Computed values

Task: estimate the PBEsol+DMFT result for Sc2ZrTiCo4 (P4/mmm) (+2.4% biaxial strain in the (100) plane).
Answer: largest lasting moment of a d shell in the paramagnet 0.436 μB, largest instantaneous moment of a d shell 1.628 μB and mass enhancement of the quasiparticles 1.731

Task: estimate the DFT (PBEsol) result for MnGa2Se4 (I-4) (-3.6% biaxial strain in the (001) plane).
Answer: volume 23.2 Å³/atom
As measured, unstrained MnGa2Se4 (I-4) has a volume of 24.76 Å³/atom (diffraction).

Task: estimate the r²SCANh result for magnesium aluminium oxide (Cmcm, No. 63).
Answer: calculated smallest direct gap 7.094 eV

Task: estimate the r²SCAN+rVV10 result for CsBCl₃ (Pnnm, No. 58).
Answer: calculated band gap 5.32 eV

Task: estimate the AFQMC on cohesion (with the RPA's size correction) result for MgAl₂Te₂S₂ (R-3m, No. 166).
Answer: cohesive energy by AFQMC 3.90 eV per atom and share of the cohesive energy that comes from correlation 36 %

Q: What does r2SCAN meta-GGA give for Mg₂AgAu₂ (P4/mbm, No. 127)?
A: The interband ε2 (0.5 eV) is 98, the interband ε2 (0.75 eV) is 62, the interband ε2 (1 eV) is 34, the interband ε2 (1.25 eV) is 22, the interband ε2 (1.5 eV) is 21 and the interband ε2 (2 eV) is 9.6.

Task: estimate the r²SCAN + SOC result for YAgSn (P6₃mc, No. 186) (remark: The undoped crystal's own electrons and holes change the coefficient by 10 μV/K or more up to 10²⁰ per cm³ at 300 K, up to 10²⁰ at 600 K and up to 10²¹ at 900 K, and the second set's often at heavier doping and lower temperature too. Those values, of which some even have their sign reversed, hang on the overlap, and on giving electrons and holes the same relaxation time. r2SCAN can close a real gap. HSE06 gives these bands no gap).
Answer: undoped Seebeck coefficient with scattering by density of states (300 K) 12 μV/K, undoped Seebeck coefficient with scattering by density of states (600 K) 26 μV/K and undoped Seebeck coefficient with scattering by density of states (900 K) 28 μV/K

Q: What does r²SCAN+rVV10 with HSE06 band edges give for Pnma SrH2(001) on P63/mmc MoSe2(0001)?
A: The valence offset (film less substrate) is 0.124 eV and the conduction offset (film less substrate) is 2.93 eV.

Q: What does r2SCAN meta-GGA give for CaPdTeO₆ (P-31c, No. 163) (at 600 kelvin)?
A: The lattice thermal conductivity (a) is 8.2 W/(m K), the lattice thermal conductivity (b) is 8.2 W/(m K) and the lattice thermal conductivity (c) is 2.5 W/(m K).

Q: What does r2SCAN meta-GGA give for zinc monosulfide (P6₃mc, No. 186)?
A: The calculated band gap is 2.71 eV.
As measured, ZnS (phase not stated) has a band gap of 3.54 eV (bulk).

Q: What does HSE06 + SOC give for conduction-band electrons in caesium pertechnetate (Pnma, No. 62) (remark: The electrons are so heavy that they may hop rather than move in bands, which the calculation assumes)?
A: The Seebeck coefficient at 300 K (doping 1e+18 per cm³) is -681 μV/K, the Seebeck coefficient at 300 K (doping 1e+19 per cm³) is -483 μV/K, the Seebeck coefficient at 300 K (doping 1e+20 per cm³) is -292 μV/K and the Seebeck coefficient at 300 K (doping 1e+21 per cm³) is -142 μV/K.

Q: What does r2SCAN meta-GGA give for La₆Pd₅Ag (Immm, No. 71)?
A: The resistivity times mean free path along worst axis is 14.3 ×10⁻¹⁶ Ω m².

Task: estimate the BEEF-vdW against the same mixture relaxed again result for Li₃Te₂ (P-1, No. 2) (compare: mixture).
Answer: energy in BEEF-vdW above the mixture of its competing phases 56 meV per atom

Task: estimate the r2SCAN meta-GGA result for GaAl2Sb3 (Cmc21).
Answer: volume 29.3 Å³/atom

Task: estimate the r2SCAN meta-GGA result for SrMg₂O₃ (Immm, No. 71).
Answer: electron Frohlich coupling 2.39, electron polaron binding 146 meV, electron polaron mass 0.69 m_e, hole Frohlich coupling 3.96, hole polaron binding 244 meV and mean longitudinal polar phonon 59 meV

Q: What does r2SCAN meta-GGA give for TiFeIr₂ (P4/mmm, No. 123)?
A: The sizes of spin moments (with spin-orbit coupling, Fe) is 3.12 μB.

Q: What does r²SCAN with HSE06 band edges give for a S-on-Ga antisite in chalcopyrite copper thiogallate (growth conditions giving the lowest defect formation energy)?
A: The formation energy with Fermi level at valence band top (charge -1) is 3.20 eV and the formation energy with Fermi level at valence band top (charge -3) is 6.88 eV.

Task: estimate the HSE06 hybrid DFT result for LaBiO₄ (P2₁/c, No. 14).
Answer: calculated least direct gap 2.20 eV, calculated band gap with spin-orbit coupling 2.23 eV and calculated least direct gap with spin-orbit coupling 2.23 eV

Task: estimate the HSE06 hybrid DFT result for Ba₂Hg₄Si₃GeO₁₄ (Pm, No. 6).
Answer: calculated band gap 2.39 eV

Q: What does r2SCAN meta-GGA give for Rh₄CuCd₅ (P4/m, No. 83)?
A: The volume is 16.1 Å³/atom.

Task: estimate the a Pourbaix diagram (r²SCAN, with tabulated energies of ions and oxides) result for Pd₅S₂ (C2/c, No. 15) (pH: 0).
Answer: driving force to decompose in water at pH 0 and 0 V 0.06 eV per atom, share of its atoms other than O and H that dissolve or leave as gas at pH 0 and 0 V 0.00 % and volume of the solids with oxygen that it turns into at pH 0 and 0 V, over its own 0.0

Q: What does r2SCAN meta-GGA give for TiNi6Cu (P4/mmm)?
A: The absorption of a small sphere in water (400 to 700 nm) is 10 μm²/μm³ and the absorption of a small sphere in water (700 to 1350 nm) is 3.2 μm²/μm³.

Task: estimate the r2SCAN meta-GGA result for ScGeSbO₆ (P4₂nm, No. 102).
Answer: quadrupole coupling size (Ge) 10.5 MHz, highest NQR line (Ge) 1.73 MHz, field gradient Vzz (Sb) -4.54 ×10²¹ V/m², field gradient's asymmetry (Sb) 0.16, quadrupole coupling size (Sb) 59.6 MHz and highest NQR line (Sb) 17.8 MHz

Task: estimate the r²SCAN+rVV10 result for PrSb₃S₆ (P2₁/m, No. 11).
Answer: bulk modulus 34 GPa

Q: What does r²SCAN+rVV10 give for LaSc₂Te₄ (Cmcm, No. 63)?
A: The field gradient Vzz (La) is 10.6 ×10²¹ V/m², the field gradient's asymmetry (La) is 0.87, the quadrupole coupling size (La) is 52.6 MHz, the highest NQR line (La) is 10.4 MHz, the field gradient Vzz (Sc) is -0.77 ×10²¹ V/m² and the field gradient's asymmetry (Sc) is 0.07.

Q: What does HSE06 hybrid DFT give for interstitial Ag in melt-quenched amorphous AlN (site-averaged) (remark: this method missed its lab check in oxides; a learned potential made the glass; only 3 of 6 sites gave a value)?
A: The vertical level above valence band (charge 0 to +1) is 1.54 eV, the vertical level below conduction band (charge 0 to +1) is 2.03 eV, the vertical level above valence band (charge 0 to -1) is 3.45 eV, the vertical level below conduction band (charge 0 to -1) is 0.12 eV, the vertical level above valence band (charge -1 to 0) is 1.59 eV and the vertical level below conduction band (charge -1 to 0) is 1.98 eV.

Task: estimate the r²SCAN+rVV10 result for C₂H₆N₈O₃Pb (P2₁/c, No. 14).
Answer: electrons per atom (filled shells, O 2p) 5.0, band centre from the valence band top (filled shells, O 2p) -3.62 eV, electrons per atom (filled shells, N 2p) 3.3, band centre from the valence band top (filled shells, N 2p) -3.89 eV, electrons per atom (filled shells, H 1s) 0.4 and band centre from the valence band top (filled shells, H 1s) -6.65 eV

Q: What does r2SCAN meta-GGA give for KSn₂(AsO₄)₃ (R-3c, No. 167)?
A: The electrons per atom (filled shells, As 4s) is 0.5, the band centre from the valence band top (filled shells, As 4s) is -8.62 eV, the electrons per atom (filled shells, As 4p) is 1.2, the band centre from the valence band top (filled shells, As 4p) is -4.57 eV, the electrons per atom (filled shells, O 2p) is 5.0 and the band centre from the valence band top (filled shells, O 2p) is -2.19 eV.

Q: What does HSE06 hybrid DFT give for In₃BN₄ (Imm2, No. 44)?
A: The volume is 13.3 Å³/atom.

Q: What does r²SCAN+rVV10 give for CuRu₂OI₆ (P2/m, No. 10) (remark: the magnetic order is undecided)?
A: The largest atomic moment is 0.59 μB, the magnetisation is 0.00 T and the size of the spin polarisation at Fermi level is 2 %.

Q: What does r2SCAN meta-GGA give for Mo₅Cu (P4/mmm, No. 123)?
A: The phonon-limited resistivity at 300 K is 40.2 μΩ cm.

Q: What does rev-vdW-DF2 give for Ta2Pb2CS2 (R-3m)?
A: The volume is 20.2 Å³/atom.